First-principles data

BeNb2O4 [P63/mmc], temperature: 300 | Boltzmann equation in PET-MAD, on a structure that the potential relaxed and DFT didn't | share of the lattice thermal conductivity that is tunnelling between modes at 300 K by the Boltzmann equation in a learned potential: 2.40 % | share of the heat-carrying phonons' scattering that is by four-phonon collisions at 300 K by the Boltzmann equation in a learned potential: 3.7 % | free path beyond which half of the heat is carried at 300 K by the Boltzmann equation in a learned potential: 56.0 nm | lattice thermal conductivity along a at 300 K by the Boltzmann equation in a learned potential: 21.06 W/(m K) | lattice thermal conductivity along b at 300 K by the Boltzmann equation in a learned potential: 21.06 W/(m K) | lattice thermal conductivity along c at 300 K by the Boltzmann equation in a learned potential: 13.68 W/(m K)
Sb3AsSe6 [P21/m] | r2SCAN+rVV10 | energy above hull: 44 meV/atom | cohesive energy: 2.97 eV/atom | density: 5.44 g/cm³ | formation energy with spin-orbit coupling: -0.200 eV/atom
Ra3MnN3 [P63/m] | r2SCAN+rVV10 | volume: 24.3 Å³/atom
EuIr2Ga8 [Pbam] | r2SCAN | mean Bader charge (Eu): 1.27 e | mean Bader charge (Ir): -1.41 e | mean Bader charge (Ga): 0.19 e
PSO [I4/mmm] | LDA | formation energy: -0.65 eV/atom
KLu5Se8 [C2/m] | r2SCAN+rVV10 shifted to the HSE06 gap | refractive index at 589 nm (at 11° from c): 2.55 | refractive index at 589 nm (at 25° from a): 2.63 | refractive index at 589 nm (along b): 2.69
Zr2TiPd4As4 [Pm], holes | HSE06 + SOC | Seebeck coefficient at 600 K (doping 1e+18 per cm³): -3 μV/K | Seebeck coefficient at 600 K (doping 1e+19 per cm³): -3 μV/K | Seebeck coefficient at 600 K (doping 1e+20 per cm³): -1 μV/K | Seebeck coefficient at 600 K (doping 1e+21 per cm³): 26 μV/K
Pt3InSn5 [Imm2] | r2SCAN | volume: 22.4 Å³/atom
NaV2O5 [Pmn21] | HSE06 | computed band gap: 2.11 eV; vs expt.: NaV2O5 (Pmmn): optical gap 0.9 eV (single crystal, 300 K, ellipsometry)
Ba2LaFe3O9 [P-3m1] | r2SCAN+U | distance to the next valence band of its spin: 0.00 eV
Al7BN8 [Cm], Sn at the Al position (Sn_Al), site 4b at 0.34 0.24 0.17 | r2SCAN with HSE06 band edges | emission width at 300 K (hole capture at charge 0): 0.76 eV
Ba2Ge5N8 [Pmn21], holes | r2SCAN + SOC | Seebeck coefficient at 300 K (doping 1e+18 per cm³): 697 μV/K | Seebeck coefficient at 300 K (doping 1e+19 per cm³): 499 μV/K | Seebeck coefficient at 300 K (doping 1e+20 per cm³): 300 μV/K | Seebeck coefficient at 300 K (doping 1e+21 per cm³): 97 μV/K
CoRu3 [P-6m2], double counting: fixed, bands: pbesol, kelvin: 600 | PBEsol+DMFT at 600 K with a fixed double counting | magnetic ions' share of the states at the poorer edge of the gap by DMFT, taken as 0 if there is no gap or a wide band sets it: 0.00 %
Ti2GeSi [Amm2] | r2SCAN | volume: 15.3 Å³/atom
Sn2WF8 [C2/m] | r2SCAN+U+rVV10 | site moments (W): 0.93 μB
Bi2TeS5 [Cmcm], holes | r2SCAN + SOC (remark: The undoped crystal's own electrons and holes change the coefficient by 10 μV/K or more up to 10¹⁹ per cm³ at 600 K and up to 10²⁰ at 900 K, and the second set's often at heavier doping and lower temperature too. Those values, of which some even have their sign reversed, hang on the gap, and on giving electrons and holes the same relaxation time. r2SCAN usually makes a gap too narrow. HSE06 gives these bands a gap of 0.59 eV) | highest power factor over relaxation time (300 K): 19 ×10¹⁰ W/(m K² s) | highest power factor over relaxation time (600 K): 32 ×10¹⁰ W/(m K² s) | highest power factor over relaxation time (900 K): 42 ×10¹⁰ W/(m K² s)
stannite Cu2ZnGeS4 [I-42m], Cu vacancy, in the growth that favours it most | r2SCAN with HSE06 band edges | formation energy with Fermi level at valence band top (charge 0): 0.89 eV | formation energy with Fermi level at valence band top (charge -1): 0.97 eV
Ca2ScTaO6 [P4/mmm] | HSE06 | computed band gap: 3.25 eV
cubic CaF2, vacancy-Na pair (Vac_Ca–Na_Ca) | HSE06 (remark: the host may rearrange around Na_Ca–v_Ca(0); the host may rearrange around v_Ca(0)) | binding energy (positive if they attract) (Na_Ca(0) + v_Ca(0) → Na_Ca–v_Ca(0)): 0.99 eV
Ho5Au2Bi [I4/mcm] | r2SCAN | unscreened plasma energy of free electrons: 2.25 eV | least unscreened plasma energy over polarisations: 2.05 eV | lowest plasmon: 13.53 eV | plasmonic quality −ε1/ε2 at 633 nm: 0.19 | sunlight absorbed by an opaque piece: 47 % | daylight through a 10 nm film: 38 %
NdOBr(001) (P4/nmm) on a Ta3N5(001) (Cmcm) substrate | r2SCAN+rVV10 with HSE06 band edges (remark: 4f levels left out) | valence offset (film less substrate): -2.86 eV | conduction offset (film less substrate): 0.400 eV
BaMg2GaGe [I4mm] | r2SCAN | mean Bader basin volume (Ba): 28.2 Å³ | mean Bader basin volume (Mg): 8.8 Å³ | mean Bader basin volume (Ga): 39.4 Å³ | mean Bader basin volume (Ge): 40.9 Å³
Sc6CoAg2 [Amm2] | r2SCAN | field gradient Vzz (Co): 6.69 ×10²¹ V/m² | field gradient's asymmetry (Co): 0.28 | quadrupole coupling size (Co): 68.0 MHz | highest NQR line (Co): 14.4 MHz | field gradient Vzz (Ag): -11.2 ×10²¹ V/m² | field gradient's asymmetry (Ag): 0.28
YZr2N3 [I4/mmm] | r2SCAN | phonon-limited resistivity at 300 K: 23.0 μΩ cm
Er3AlN [Pm-3m] | r2SCAN | shear modulus: 79 GPa | Young's modulus: 188 GPa
Co2IrSi3 [P4/mmm], on the lattice of Ru2IrSi3 | BLYP | density of states within about 0.2 eV of the Fermi level: 0.937 states/eV per atom | spin polarisation near the Fermi level: -33.92 % | largest spin moment on one atom: 0.515 μB
KH3F4 [R-3c] | r2SCAN (remark: without LO-TO splitting) | highest zone-center phonon frequency: 3189 cm-1
Ti3Mo13 [Amm2], neutral Mo vacancy defect (Vac_Mo) (site 1 of 7), 32-atom cell | r2SCAN | mean outward shift of the defect site's first shell of neighbours: -0.029 Å | largest shift of a host atom: 0.060 Å
ScRhIrIn [F-43m] | r2SCAN | reflectance (450 nm): 39 % | reflectance (550 nm): 49 % | reflectance (633 nm): 51 % | reflectance (650 nm): 54 %
TiGa3 in contact with GaN(000-1) | r2SCAN | interface energy: 0.59 J/m²
MoPt5Zn4 [P4/mmm] | r2SCAN | volume: 14.4 Å³/atom
Cu2ZnAl2 [Pmmn] | r2SCAN | nearest neighbours (Cu–Al): 2.46 Å | nearest neighbours (Cu–Zn): 2.46 Å